At the DFT (r2SCAN) level, Sr5GeP2 (I-4) (no spin) shows a V/N of 34 Å^3/atom.
At the DFT (PBEsol) level, MnPdTe (#160) shows a V/N of 20 Å^3/atom.
At the r2SCAN+rVV10 level, Y6SnBi2Te3 (#12) shows a V/N of 30 Å^3/atom.
According to PET-MAD-S 1.6 (machine-learned potential), Sn13C (I-4m2) (at 4 GPa) has a V/N of 30 Å^3/atom.
At the DFT (r2SCAN) level, AuVS2 (#166) (at 15 GPa) shows a V/N of 15 Å^3/atom. In the lab, AuVS2 (P63/mmc) at ambient pressure shows a volume of 16.49 Å³/atom (diffraction).
At the DFT (PBEsol) level, La3Ni2Si3 (#63) shows a V/N of 21 Å^3/atom.
According to HSE06+D3, molybdenum diselenide (#194) has a V/N of 19 Å^3/atom.
At the DFT (r2SCAN) level, SrEu4O5 (#87) shows a V/N of 16 Å^3/atom.
At the SG4 level, Ru3AgCu2 (#123) shows a V/N of 13 Å^3/atom.
At the r2SCAN+rVV10 level, HgGeS (#59) shows a V/N of 24 Å^3/atom.
According to DFT (PBEsol), zinc-blende mercury sulfide has a V/N of 25 Å^3/atom. In the lab, HgS (F-43m) shows a volume of 25.05 Å³/atom (diffraction).
According to DFT (r2SCAN), GaAl4P4Bi (#160) has a V/N of 22 Å^3/atom.
At the r2SCAN+rVV10 level, K3TbCl6 (#14) shows a V/N of 30 Å^3/atom.
At the HSEsol level, Hg4SeS3 (Pmn21) shows a V/N of 26 Å^3/atom.
At the MACE-MPA-0 (machine-learned potential) level, TiPdGe (#62) (+0.5% uniaxial strain along [001]) shows a V/N of 16 Å^3/atom. Experiment gives unstrained TiPdGe (P-62m) a volume of 15.52 Å³/atom (293 K, diffraction).
According to OFR2, Au (Fm-3m) has a V/N of 17 Å^3/atom. In the lab, Au (Fm-3m) shows a volume of 16.96 Å³/atom (diffraction).
At the SevenNet-0 (machine-learned potential) level, MnIrZn4 (#12) shows a V/N of 14 Å^3/atom.
At the r2SCAN+rVV10 level, AsN (Cm) shows a V/N of 24 Å^3/atom.
According to HISS, CdHgSTe (R3m) (-2.4% biaxial strain in the (10-10) plane) has a V/N of 29 Å^3/atom.
At the DFT (r2SCAN) level, Cr3Si-type Ti3Pt (-1% biaxial strain in the (111) plane) shows a V/N of 16 Å^3/atom. In experiments on unstrained Ti3Pt (Pm-3n), the volume is 15.91 Å³/atom (diffraction).
According to DFT (r2SCAN), ZrTa5C6 (#12) has a V/N of 11 Å^3/atom.
According to DFT (r2SCAN), Ca5LaIn3 (#193) has a V/N of 32 Å^3/atom.
According to DFT (PBEsol), Sm3SbO7 (#63) has a V/N of 14 Å^3/atom.
According to DFT (r2SCAN), Rb2PdPoO6 (P-3m1) has a V/N of 18 Å^3/atom.
According to DFT (r2SCAN), Ag2Al2GeO6 (#12) has a V/N of 12 Å^3/atom.
According to DFT (r2SCAN), a substitutionally disordered alloy of Au0.746Ag0.254 (#225) has a V/N of 17 Å^3/atom.
According to DFT (r2SCAN), Cs3TlPb2(CO3)2AtF3 (#187) has a V/N of 22 Å^3/atom.
According to hybrid DFT (HSE06), Mg2BeZn2Te5 (#119) has a V/N of 29 Å^3/atom.
At the DFT (r2SCAN) level, Mg2Co5GaB2 (#127) shows a V/N of 11 Å^3/atom.
According to DFT (r2SCAN), TiNb (#65) has a V/N of 17 Å^3/atom.
At the hybrid DFT (HSE06) level, ZnGa2SnAs4 (#121) shows a V/N of 24 Å^3/atom.
According to DFT (r2SCAN), HgBeSi2N4 (I-4) has a V/N of 10 Å^3/atom.